Zr3Au2Al7 (R-3m) by r2SCAN -> density of states at the Fermi energy including spin-orbit interaction 0.31 per eV per atom
rock-salt MnO by optB88-vdW (remark: without LO-TO splitting) -> maximum zone-center phonon frequency (no LO-TO splitting) 273 cm-1; vs measured: highest zone-centre phonon 293.6 cm⁻¹ (rhombohedrally distorted rock salt, type-II antiferromagnetic, single crystal, 4.3 K, inelastic neutron scattering)
Pd2SnSe3 (P-3m1) by r2SCAN -> number of electrons in occupied 4d states per Pd atom 9.0, occupied Pd 4d band centre relative to EF -3.61 eV, number of electrons in occupied 5s states per Sn atom 1.7, occupied Sn 5s band centre relative to EF -6.81 eV, number of electrons in occupied 5p states per Sn atom 2.0, number of electrons in occupied 4p states per Se atom 4.3
Ru2PtGa4 (I4/mmm) by r2SCAN -> electric field gradient Vzz at Ru 4.88 ×10²¹ V/m², Ru quadrupolar coupling magnitude 54.2 MHz, highest NQR transition frequency for Ru 16.3 MHz, electric field gradient Vzz at Ga 9.49 ×10²¹ V/m², electric field gradient asymmetry η at the gallium nucleus 0.41